First-principles data

compound	space group	system	functional	remark	result	observed
LaCeCuS4	P21/m	-	DFT (r2SCAN)	-	lanthanum electric field gradient (Vzz) -4.43 ×10²¹ V/m²; EFG asymmetry parameter η at the La site 0.11; La NQCC (absolute value) 22.1 MHz; highest NQR transition frequency for La 4.73 MHz; copper electric field gradient (Vzz) 3.99 ×10²¹ V/m²; EFG asymmetry parameter η at the Cu site 0.86	-
ZrTaAlC	P63mc	-	WC	-	mean atomic volume 15.4 Å³ per atom	-
Sc3ZrZn4	P4/mmm	-	DFT (r2SCAN)	-	volume-normalised absorption cross-section of a small spherical particle in water over 400–700 nm 16 μm²/μm³; volume-normalised absorption cross-section of a small spherical particle in water over 700–1350 nm 5.5 μm²/μm³	-
Rb2NbSeCl5	I4mm	neutral Nb vacancy, 36-atom cell, from the pure elements	vdW-DF-C09	doubtful: it includes the strain energy of another functional's geometry	energy of formation 5.38 eV	-
Ba2VO(PO4)2	C2/c	-	r2SCAN+U	-	nearest-neighbour bond length d(P–O) 1.52 angstrom; nearest-neighbour bond length d(V–O) 1.63 angstrom; nearest-neighbour bond length d(Ba–O) 2.72 angstrom	-
SrMg2Rh	R3m	neutral Rh antisite on the Mg site (Rh_Mg) (site 2 of 2), relative to the pure elements, supercell of 32 atoms	DFT-PBEsol	-	energy of formation 0.49 eV	-
Sr4PtAs2	I-42d	temperature: 600, bands: hse06, doping: 19	Boltzmann transport with scattering in proportion to the density of states (r2SCAN's bands fitted to HSE06's, with spin-orbit coupling)	-	Seebeck coefficient α at 600 K for 10¹⁹ cm⁻³ electron doping with relaxation time τ ∝ 1/DOS -490 μV K⁻¹; thermoelectric power for 10¹⁹ holes/cm³ at 600 K in the DOS scattering model 441 μV K⁻¹	-
CePd2Sn2	P21/m	neutral vacant Ce site (Va_Ce), Ce-rich	DFT (r2SCAN)	-	energy of formation 3.89 eV	-
TiNbO4	P21/c	-	r2SCAN+U	-	distance to the convex hull 6 meV per atom; density 4.96 g cm⁻³	-
Au6ZnIn	Fmmm	-	DFT (r2SCAN)	-	D(EF) 0.33 per eV per atom	-
C15 TaV2	-	-	PBE+D3	-	a 7.045 angstrom	a = 7.16 Å (diffraction)
Y3S2	R-3m	-	rev-vdW-DF2	-	computed E_gap 0.00 eV	-
GaAl7N8	Cm	Mg atom occupying a Ga lattice site (Mg_Ga)	DD-RSH-CAM	further charges may be stable	(-/0) charge transition level above the VBM 1.31 eV; (-/0) charge transition level below the CBM 4.74 eV	-
Cs(NH3)2NH2	C2221	-	r2SCAN+rVV10	-	mean atomic volume 10.9 Å³ per atom	-
Al3Te2Se2	C2/m	under biaxial strain of +1.5% in the (100) plane	hybrid DFT (HSE06)	-	mean atomic volume 23.9 Å³ per atom	-
In4NP2As	Pmm2	S atom occupying a N lattice site (S_N), substitution level 1/4	r2SCAN+D3(BJ)	-	electronic density of states near the Fermi level (within about 0.4 eV) 0.107 states/eV per atom	-
calcite-type gallium borate	R-3c	(10-11) facet, top layer half a plane of Ga, then O, from the bulk band edges	DFT (r2SCAN)	-	surface electron affinity 3.80 eV	-
Rh5Zn2GeB2	P4/mbm	-	DFT (r2SCAN)	-	Ge NQCC (absolute value) 44.0 MHz; highest NQR transition frequency for Ge 7.33 MHz; boron electric field gradient (Vzz) 0.31 ×10²¹ V/m²; EFG asymmetry parameter η at the B site 0.73; B NQCC (absolute value) 0.307 MHz; highest NQR transition frequency for B 0.167 MHz	-
ZrNbFe4	F-43m	(110) surface	DFT (r2SCAN)	-	surface energy 2.57 J m-2	-
Ba2Ir2Sn	C2/c	-	DFT (r2SCAN)	-	colour parameter L* 75; a* coordinate in CIELAB color space 0.00; CIELAB b* (+ yellow, − blue) 3; CIELAB chroma C* 3	-
Co3Mn2Cr3O16	Cm	-	r2SCAN+U	-	distance to the convex hull 175 meV per atom; density 4.83 g cm⁻³	-
Y2GaTe	Cmcm	-	r2SCAN+rVV10	-	gallium electric field gradient (Vzz) -3.93 ×10²¹ V/m²; EFG asymmetry parameter η at the Ga site 0.83; Ga NQCC (absolute value) 16.3 MHz; highest NQR transition frequency for Ga 9.01 MHz; tellurium electric field gradient (Vzz) -1.38 ×10²¹ V/m²; EFG asymmetry parameter η at the Te site 0.18	-
GdAgO2	P63/mmc	-	DFT (r2SCAN)	-	mean atomic spin moment of gadolinium including its induced spin density 7 Bohr magnetons	-
HoHg2	P6/mmm	-	DFT (r2SCAN)	-	dNN(Hg–Hg) 2.80 angstrom; nearest-neighbour bond length d(Ho–Hg) 3.29 angstrom	-
SbNO	Cc	-	B1WC	-	computed E_gap 2.56 eV	-
NbIrCo2	P4/mmm	-0.8% biaxial strain in the (110) plane	DFT-PBEsol	-	electrical resistivity at 300 K 11.8 μΩ-cm	-
NbReO6	P21	-	r2SCAN+rVV10	-	mean atomic volume 12.3 Å³ per atom	-
Pd3Ag2Ga	Cmmm	-	DFT (r2SCAN)	-	avg. Bader vol. (Pd) 16.5 Å3; avg. Bader vol. (Ag) 15.9 Å3; avg. Bader vol. (Ga) 11.6 Å3	-
V5Fe6Zn	Immm	-	DFT (r2SCAN)	-	occupation n_3d per V atom 4.0; centre of gravity of the occupied V 3d states with respect to the Fermi energy -2.42 eV; occupation n_3d per Fe atom 6.7; centre of gravity of the occupied Fe 3d states with respect to the Fermi energy -3.09 eV; occupation n_3d per Zn atom 9.9; centre of gravity of the occupied Zn 3d states with respect to the Fermi energy -7.47 eV	-
Sc3Mg	P4/mmm	-	DFT (r2SCAN)	-	bulk modulus K 52 GPa	-
RbAm2Cl8	C2/m	-	hybrid DFT (HSE06)	-	computed single-spin-channel band gap 5.69 eV	-
methane	C2/c	at 6 GPa	GLLB-SC	-	computed minimum direct band gap 12.52 eV	-